Calculated properties

Ca5MnO6 (C2/m) | r2SCAN+U | electron effective mass along [010] 0.69 m_e | effective electron mass at 5° to the a direction 0.70 m_e | electron effective mass at 5° from the normal to the ab plane 0.88 m_e
CaRh2Ga2 (P4/nmm) | r²SCAN | spectral width of the hyperbolic regime 0.00 eV | interband ε_2 averaged over 800–2500 nm 45
K3Fe5F15 (Pbam) | r2SCAN+U | volume magnetization μ_0M 0.007 T | P(E_F) 27 %
Mg2Ir4In2B (I4/mmm) | r²SCAN | B 2p orbital occupancy per atom 2.6 | barycentre of the filled part of the B 2p band referenced to the Fermi energy -5.21 eV
ZnSnSb2 (I-42d), -1.5% uniaxial strain along [100] | r²SCAN (remark: doubtful: the gap is so narrow that the bands may be crossed or inverted) | calculated band gap 0.13 eV; vs observed: unstrained ZnSnSb2 (I-42d): band gap 0.4 eV
K2Pd(SO4)2 (P-1), at 300 K | r²SCAN | frequency at 90% cumulative lattice thermal conductivity for 100 nm grains 307 cm-1
NpNi2Pb2 (I4/mmm) | DFT-LDA | magnetic moment 0.00 μ_B/atom
LaCrOS2 (Pnma) | r2SCAN and PBEsol+U | strongest IR peak position 361 cm-1 | highest infrared intensity among the vibrational modes 587 km/mol | total infrared intensity 3433 km/mol | highest polar longitudinal optical phonon frequency 586 cm-1
Pb3(PO4)2 (11-1) surface (C2/c), O termination above PbO3 | r²SCAN | displacement of surface oxygen atoms away from the middle of the slab -0.18 Å
Ba2Ca(BO3)2 (R-3m) | r2SCAN shifted to the HSE06 gap | ordinary index n_o at 589 nm (E ⊥ c) 1.82 | refractive index n_c at 589 nm 1.73
LaPS (Pnma), electrons as charge carriers | HSE06 + SOC | S at carrier concentration 1e+18 cm⁻³ and T = 900 K -378 μV/K | S at carrier concentration 1e+19 cm⁻³ and T = 900 K -297 μV/K | S at carrier concentration 1e+20 cm⁻³ and T = 900 K -129 μV/K
ZnCrO4 (Cmcm) | HSE06 with spin-orbit coupling | calculated band gap 3.38 eV
Ca2SnSb4 (P-4m2) | r2SCAN+rVV10 | λ_dip (reflectance) 580 nm | R at the reflectance dip 36 %
Rb2Hg2PdBr2Cl6 (C2/m) | r2SCAN+rVV10 | V_zz(Rb) -2.54 ×10²¹ V/m² | η_Q(Rb) 0.33 | absolute value of the nuclear quadrupole coupling constant of rubidium 8.21 MHz | frequency of the uppermost Rb NQR line 4.18 MHz | V_zz(Br) 46.0 ×10²¹ V/m² | η_Q(Br) 0.15
Chevrel-phase TlMo6S8 | r²SCAN | ρ × λ (worst axis) 42.7 ×10⁻¹⁶ Ω m²
C4H4N2NiO10V4 (Cmcm) | r2SCAN+rVV10 | O 2p orbital occupancy per atom 4.8 | VBM-referenced center of mass of the occupied O 2p partial DOS -4.65 eV | N 2p orbital occupancy per atom 3.2 | VBM-referenced center of mass of the occupied N 2p partial DOS -6.26 eV | H 1s orbital occupancy per atom 0.6 | VBM-referenced center of mass of the occupied H 1s partial DOS -7.66 eV
RbPuCl5 (C2/c) | r2SCAN+rVV10 | volume per atom 30.3 A^3/atom
KNaTe (Pnma), Nd on the Na site | DD-RSH-CAM (remark: further charges may be stable; 4f levels left out) | (2+/1+) charge transition level above the VBM 2.57 eV | (2+/1+) charge transition level below the CBM 1.23 eV | (1+/0) charge transition level above the VBM 3.40 eV | (1+/0) charge transition level below the CBM 0.40 eV
CsTiO2 (I-42d), start: HSE06 | G0W0@HSE06 | E_g (G0W0/HSE06) 2.49 eV | minimum spin-conserving direct band gap (HSE06+G0W0) 2.81 eV | exchange splitting of the conduction band minimum from G0W0 on top of HSE06 0.00 eV | valence band edge spin splitting (HSE06+G0W0) 0.00 eV
Co2CrGa Heusler alloy | r²SCAN (remark: metallic, and in good metals electrons carry most of the heat) | electronic thermal conductivity at 300 K from the Wiedemann–Franz law (PBEsol) 15 W/m·K | Pugh ratio (K/G) 2.31 | longitudinal wave velocity 6.27 km s⁻¹ | shear wave velocity 3.28 km s⁻¹ | average speed of sound 3.67 km s⁻¹ | θ_D 486 K | theoretical minimum κ_L 1.4 W/m·K
Ra2AcRuO6 (C2/m) | r²SCAN | CBM effective mass 1.20 m_e
Ag3HfTe4 (P-43m), (100) surface | r²SCAN | vacuum work function 5.06 eV
Ca3PdSn5 (P-62m) | r²SCAN | calculated band gap 0.00 eV
Mg2CoN2 (Cmme), neutral Mg vacancy, Mg-rich | r2SCAN+rVV10 | formation energy 5.29 eV
C16H28Mg3N2O24 (P-1) | r2SCAN+rVV10 shifted to the HSE06 gap | refractive index at 589 nm nearly normal to the bc plane 1.48 | 589 nm refractive index along an indicatrix axis inclined at 5° to b 1.77 | index of refraction at 589 nm almost perpendicular to the ab-plane 1.79
V2NiPt8 (Immm) | r2SCAN + SOC | magnetocrystalline anisotropy constant 0.33 MJ/m³ | magnetic anisotropy energy (MAE) 0.34 meV per magnetic atom
Na2BeTiS4 (I-4) | r²SCAN | hole effective mass in the ab plane 3.1 m_e | c-axis hole effective mass 4.0 m_e
La6Zn7 (R-3m) | r²SCAN | La 5d orbital occupancy per atom 2.7 | barycentre of the filled part of the La 5d band referenced to the Fermi energy -1.40 eV | La 4f orbital occupancy per atom 0.2 | barycentre of the filled part of the La 4f band referenced to the Fermi energy -0.83 eV | Zn 3d orbital occupancy per atom 10 | barycentre of the filled part of the Zn 3d band referenced to the Fermi energy -7.22 eV
tetragonal Na3SbS4 | r2SCAN, corrected for spin-orbit coupling | ΔH_f -0.94 eV per atom
Sc2Pt3Si5 (Cmc21) | r²SCAN | R(450 nm) 51 % | R(550 nm) 50 % | R(633 nm) 51 % | R(650 nm) 51 %
RbNpTiO5 (C2/c) | r2SCAN+U | V_zz(Rb) 6.15 ×10²¹ V/m² | η_Q(Rb) 0.55 | absolute value of the nuclear quadrupole coupling constant of rubidium 19.8 MHz | frequency of the uppermost Rb NQR line 10.4 MHz | V_zz(Ti) 1.80 ×10²¹ V/m² | η_Q(Ti) 0.52
CsMg3ZnNAs2 (Pmm2) | HSE | volume per atom 22.3 A^3/atom